Na₃BiO₄ in P2/c, No. 13; r2SCAN (remark: without LO-TO splitting); top optical phonon 583 cm-1
Ca₃Cu₃(AsO₄)₄ in P2₁/c, No. 14; r2SCAN (remark: without LO-TO splitting); top optical phonon 914 cm-1
CsCoS₂ in Immm, No. 71, -1.2% axial strain in the [001] direction; PBEsol (remark: without LO-TO splitting); top optical phonon 422 cm-1
CaTi₂Ir₂ in I4/mmm, No. 139, at 2.5 GPa; r2SCAN (remark: without LO-TO splitting); top optical phonon 308 cm-1
SmNiIn in P-62m, No. 189; r2SCAN (remark: without LO-TO splitting); top optical phonon 193 cm-1
GaAl₅P₄N₂ in Cm, No. 8; PET-OMAD-S+D3(BJ) (machine-learned potential) (remark: without LO-TO splitting); top optical phonon 675 cm-1
Pb₃SI₃Br in P2₁/m, No. 11; r2SCAN+rVV10 (remark: without LO-TO splitting); top optical phonon 288 cm-1
Cu2YGaS4 in I-4, on the lattice of Cu2InGaS4; MACE-MPA-0 (machine-learned potential) (remark: without LO-TO splitting); top optical phonon 329 cm-1
Nb₂Mo₄RhPt in Pmmm, No. 47; PET-OMat-S (machine-learned potential) (remark: without LO-TO splitting); top optical phonon 326 cm-1
InN; AM05 (remark: without LO-TO splitting); top optical phonon 560 cm-1; vs experimental value: InN (F-43m): highest zone-centre phonon 457 cm⁻¹ (film, Raman scattering)
eta-Mo₄Ni₂C; r2SCAN (remark: without LO-TO splitting); top optical phonon 664 cm-1
ZnAg₃ in Pm-3m, No. 221; PBEsol (remark: without LO-TO splitting); top optical phonon 179 cm-1
Mn2P2O7 in P21/c; r2SCAN+U (remark: without LO-TO splitting); top optical phonon 1170 cm-1
CuSnF₆ in P-1, No. 2, -3% axial strain in the [010] direction; HSE06 (remark: without LO-TO splitting); top optical phonon 633 cm-1
Cd₂Hg₂ZnS₅ in R3m, No. 160; PBEsol (remark: without LO-TO splitting); top optical phonon 320 cm-1
MoSi2-type Ti2Pd in I4/mmm; r2SCAN (remark: without LO-TO splitting); top optical phonon 319 cm-1
Mg3MoN4 in Pmn21; r2SCAN (remark: without LO-TO splitting); top optical phonon 881 cm-1
Mn₂RuSi in Pmmm, No. 47; PBEsol (remark: doubtful; without LO-TO splitting); top optical phonon 369 cm-1
EuY₂O₄I in P4/mmm, No. 123; r2SCAN (remark: without LO-TO splitting); top optical phonon 536 cm-1
CoPt3 in Pm-3m, +3.6% shear strain between [110] and [001]; HSE06 (remark: without LO-TO splitting); top optical phonon 211 cm-1
ordered AlP₀.₅As₀.₅ in P2₁/m, No. 11; PET-OMAD-S (machine-learned potential) (remark: without LO-TO splitting); top optical phonon 409 cm-1
Cu₂CrS₄ in I-42m, No. 121, at 2 GPa; LDA (remark: without LO-TO splitting); top optical phonon 494 cm-1
VReSb₄ in Cm, No. 8; PBEsol (remark: without LO-TO splitting); top optical phonon 273 cm-1
V₂W₂O₁₁ in C2/m, No. 12; r2SCAN+U (remark: without LO-TO splitting); top optical phonon 1005 cm-1
matlockite (PbClF) in P4/nmm; r2SCAN (remark: without LO-TO splitting); top optical phonon 293 cm-1
ordered Cd₀.₁₂₅Zn₀.₈₇₅ in Fm-3m, No. 225; PBEsol (remark: without LO-TO splitting); top optical phonon 196 cm-1
ordered Sn₀.₈Ge₀.₂Te in I4, No. 79; SevenNet-l3i5 (machine-learned potential) (remark: without LO-TO splitting); top optical phonon 123 cm-1
Ta₂SiP in P4mm, No. 99; HSE06 (remark: without LO-TO splitting); top optical phonon 349 cm-1
C₅H₉NO₃S in P1, No. 1, at 1.5 GPa; r2SCAN+D3(BJ) (remark: without LO-TO splitting); top optical phonon 3474 cm-1; vs experimental value: C5H9NO3S (P1) at ambient pressure: highest zone-centre phonon 3390 cm⁻¹ (FTIR)
α-As₂Se₃, -3% [001] uniaxial strain, lateral dimensions fixed; rVV10 (remark: without LO-TO splitting); top optical phonon 258 cm-1
Ta2Ni in P4/nmm; EAM (force field) (remark: without LO-TO splitting); top optical phonon 209 cm-1
KCdB₃O₆ in C2/c, No. 15; r2SCAN (remark: without LO-TO splitting); top optical phonon 1541 cm-1